monoclinic potassium chlorostannate by r²SCAN+rVV10 => gap slope with pressure -102 meV/GPa, calculated gap slope with log volume 1.67 eV, calculated least direct gap slope with log volume 1.69 eV, hydrostatic bulk modulus 16.3 GPa [measured: K2SnCl6 (Fm-3m): bulk modulus = 14.3 GPa]
MoTe₂ (molybdenum(IV) telluride) (P-6m2) by r²SCAN+rVV10 => gap slope with pressure -104 meV/GPa, calculated gap slope with log volume 3.04 eV, calculated least direct gap slope with log volume -0.68 eV, hydrostatic bulk modulus 29.1 GPa [measured: MoTe2 (P63/mmc): bulk modulus = 39.4 GPa (by x-ray diffraction under pressure, on a powder)]
MgSn(PO₄)₂ (C2/m) by DFT-r2SCAN => gap slope with pressure 21.1 meV/GPa, calculated gap slope with log volume -1.66 eV, calculated least direct gap slope with log volume -1.53 eV, hydrostatic bulk modulus 78.8 GPa
Ba₇In₂Se₆F₈ (C2/m) by DFT-r2SCAN => gap slope with pressure 31.9 meV/GPa, calculated gap slope with log volume -1.32 eV, calculated least direct gap slope with log volume -1.32 eV, hydrostatic bulk modulus 41.5 GPa
27R-carborundum by DFT-r2SCAN => gap slope with pressure 1.0 meV/GPa, calculated gap slope with log volume -0.22 eV, calculated least direct gap slope with log volume -0.49 eV, hydrostatic bulk modulus 228 GPa [measured: SiC (3C, F-43m): pressure slope of the gap = -3.4 meV/GPa (indirect gap, linear coefficient, optical absorption); SiC (phase not stated): bulk modulus = 221 GPa]
Ba2TaO3N (Cmcm) by DFT-r2SCAN => gap slope with pressure -5.1 meV/GPa, calculated gap slope with log volume 0.59 eV, calculated least direct gap slope with log volume 0.59 eV, hydrostatic bulk modulus 117 GPa
CsHf₂Br₉ (P2/c) by r²SCAN+rVV10 => gap slope with pressure -73.2 meV/GPa, calculated gap slope with log volume 0.97 eV, calculated least direct gap slope with log volume 0.98 eV, hydrostatic bulk modulus 13.2 GPa
Ag₂Cr₂SbS₆ (C2/m) by DFT-r2SCAN => gap slope with pressure -17.8 meV/GPa, calculated gap slope with log volume 0.90 eV, calculated least direct gap slope with log volume -0.17 eV, log moment slope with log volume 0.56, hydrostatic bulk modulus 50.4 GPa